Crystal, Space group, System, Method, Average volume per atom [Å^3/atom], experiment
Al₄CoLa₂Ge₂, "I4/mmm, no. 139", -, DFT-r2SCAN, 20.1, -
Al₅Zr₂Si, "P2₁/m, no. 11", -, DFT-r2SCAN, 17.0, -
Ba₄SiGeTe₄Se₄, "Pm, no. 6", -, r2SCAN+rVV10, 33.6, -
MgTe, F-43m, -1.2% uniaxial strain along [001], DFT (LDA), 32.2, unstrained MgTe (P63mc): volume 32.42 Å³/atom (diffraction)
Ni₄HfP₂, "P4₂/mnm, no. 136", -, DFT-r2SCAN, 11.9, -
CaAuZn, Imma, random alloy, DFT-r2SCAN, 21.4, -
Al₂ScLaO₆, "P4/mmm, no. 123", -, DFT-PBEsol, 10.1, -
C₁₀H₁₄Br₂Ru, "P-1, no. 2", -, r2SCAN+rVV10, 10.2, -
Ru5Ni6Co, Immm, -, DFT-PBEsol, 11.7, -
Ga2TeSe, P-6m2, -, r2SCAN+D3(BJ), 27.4, -
In₂Ag₂TeSe₃, "C2, no. 5", -, HSE06+D3, 28.2, -
Ti₄VP₆O₂₄, "R-3, no. 148", -, r2SCAN+U, 12.6, -